First-principles data

At the r2SCAN meta-GGA level, Tb2O3 [Ia-3] shows a volume of 15.2 Å³ per atom. As measured, it has a volume of 15.36 Å³/atom (diffraction). At the r2SCAN meta-GGA level, Sr2YPtO6 [P21/c] shows a nearest neighbours (Pt–O) of 1.98 Å, a nearest neighbours (Y–O) of 2.20 Å and a nearest neighbours (Sr–O) of 2.55 Å. According to r2SCAN meta-GGA, Sc2RuAl [#123] has a computed band gap of 0.00 eV. According to r2SCAN meta-GGA, NbVAs2 [#62] has an electrons per atom (filled shells, As 4p) of 3.6 and a band centre from the Fermi level (filled shells, As 4p) of -3.80 eV. According to r2SCAN+rVV10, CsUSe2F [#11] has a field gradient Vzz (Cs) of -2.52 ×10²¹ V/m², a field gradient's asymmetry (Cs) of 0.12, a quadrupole coupling size (Cs) of 0.209 MHz, a highest NQR line (Cs) of 0.045 MHz, a field gradient Vzz (F) of 2.06 ×10²¹ V/m² and a field gradient's asymmetry (F) of 0.10. According to r2SCAN+rVV10, Cs3GaS3 [C2/m] has a volume of 34.2 Å³ per atom. At the r2SCAN meta-GGA level, Ti3MoAs4 [#164] shows a field gradient Vzz (Mo) of -8.63 ×10²¹ V/m², a field gradient's asymmetry (Mo) of 0.04, a quadrupole coupling size (Mo) of 4.59 MHz and a highest NQR line (Mo) of 1.38 MHz. At the r2SCAN meta-GGA level, LaPd2VO6 [P-1] shows an energy of formation of -2.11 eV per atom. At the r2SCAN meta-GGA level, Ta4AuSiC2 [P-6m2] shows an interband ε2 (3 eV) of 16 and an interband ε2 (5 eV) of 10. At the SevenNet-0 (machine-learned potential) level, CuGePO [#160] shows a lowest optical phonon at the zone centre (negative if imaginary) of 52.26 cm⁻¹. According to r2SCAN meta-GGA, interstitial boron in amorphous zinc-tin-oxygen (20 at.% Zn, 20 at.% Sn and 60 at.% O) (averaged over sites, EF = E_VBM, μ_B from α-rhombohedral B) (remark: the same calculation in HSE06 failed its lab check; a learned potential made the glass; only 3 of 6 sites gave a value) has a formation energy (charge +1) of -4.16 eV. At the optB86b-vdW level, NbWS3Se [P3m1] (remark: doubtful: it includes the strain energy of another functional's geometry) shows an energy of formation of -0.99 eV per atom.